{"compound": "Cu(CO)(PF6)", "space_group": "No. 198", "method": "r²SCAN+U+rVV10", "atomic volume [Å^3/atom]": 15.3}
{"compound": "epsilon-Ag3Sn", "observed": "volume 18.49 Å³/atom (diffraction)", "method": "r²SCAN", "atomic volume [Å^3/atom]": 18.8}
{"compound": "ordered Zr0.5Hf1.5AlC", "space_group": "No. 156", "method": "vdW-DF2", "atomic volume [Å^3/atom]": 17.6}
{"compound": "ordered Cs0.5Li0.5AgTe", "space_group": "No. 164", "method": "MS-PBEl", "atomic volume [Å^3/atom]": 29.8}
{"compound": "Sr2Pt3O8", "space_group": "R-3m", "method": "r²SCAN", "atomic volume [Å^3/atom]": 14.3}
{"compound": "Bi2Se3", "space_group": "P21/m", "observed": "Bi2Se3 (R-3m): volume 28.38 Å³/atom (diffraction)", "method": "PET-OMat-S (machine-learned potential)", "atomic volume [Å^3/atom]": 32.8}
{"compound": "ordered Cd0.5Zn0.5S", "space_group": "No. 156", "system": "(0001) biaxial strain, ε = +1%", "method": "GGA-PBEsol", "atomic volume [Å^3/atom]": 22.2}
{"compound": "Zr6AgO", "space_group": "No. 2", "method": "r²SCAN", "atomic volume [Å^3/atom]": 20.0}